Ho5PdBi2 in Pnma by r²SCAN+rVV10 -> site moments without 4f moments (Pd) 0.03 μB
MoFe2Ni in I-4m2 by DFT-r2SCAN -> elastic constant (C11) 239 GPa, elastic constant (C12) 181 GPa, elastic constant (C13) 170 GPa, elastic constant (C33) 293 GPa, elastic constant (C44) 103 GPa, elastic constant (C66) 152 GPa
Y3Si5 on Si(111), with segregated Ba by DFT-r2SCAN -> interface energy 0.11 J/m²
CoIn2 in I4/mcm by DFT-HSE06 (remark: doubtful) -> energy of formation 0.2 eV per atom
MgZn2WN4 in I-42m by DFT-r2SCAN -> hole mass (in the ab plane) 1.2 m_e, hole mass (along c) 1.3 m_e
1T-ZrSe2 in P-3m1, at 0.5 GPa by HISS -> computed band gap 1.2 eV [expt.: ZrSe2 (1T, P-3m1) at ambient pressure: band gap 1.1 eV]
ZrTi2Ir3 in P4/mmm by DFT-r2SCAN -> bulk modulus 226 GPa
Co2In2Ge in P-3m1 by DFT-HSE06 -> lowest optical phonon at the zone centre (negative if imaginary) 136.5 cm⁻¹
SrCuF4 in Cmc2_1 by r²SCAN+U -> volume 14 Å³ per atom [expt.: SrCuF4 (I4/mcm): volume 14.16 Å³/atom (diffraction)]
Zn3In, (001) film, about 8 Å thick, with Cd for the outermost In by DFT-PBEsol (remark: doubtful) -> density of states within about 0.2 eV of the Fermi level 0.395 states/eV per atom
Ba2MgTeO6 in Fm-3m, for T = 600 K by DFT-r2SCAN -> frequency below which heat is carried (50%) 68 cm-1, frequency below which heat is carried (90%) 204 cm-1
NbZnGa in Amm2 by DFT-r2SCAN -> volume 15 Å³ per atom
SrNiUS4 in P2_1/m by DFT-r2SCAN -> mean Bader charge (Sr) 1.55 e, mean Bader charge (Ni) 0.47 e, mean Bader charge (U) 2.08 e, mean Bader charge (S) -1.03 e
Fd-3m LaNi2(111)/F-43m InSb(110) junction, coincidence cell 2 by r²SCAN+rVV10 -> shortest distance across 2.46 Å, interface dipole -1.25 eV
ZrSeS in P3m1 by r²SCAN+rVV10 -> shear modulus 24.5 GPa, Young's modulus 59.9 GPa, Poisson ratio 0.22, density 4.62 g/cm³, hydrostatic bulk modulus 28.9 GPa, universal anisotropy index 4.2
Ag2AuIn in I-4m2 by DFT-r2SCAN -> permittivity at 633 nm (ε1) -13, permittivity at 633 nm (ε2) 11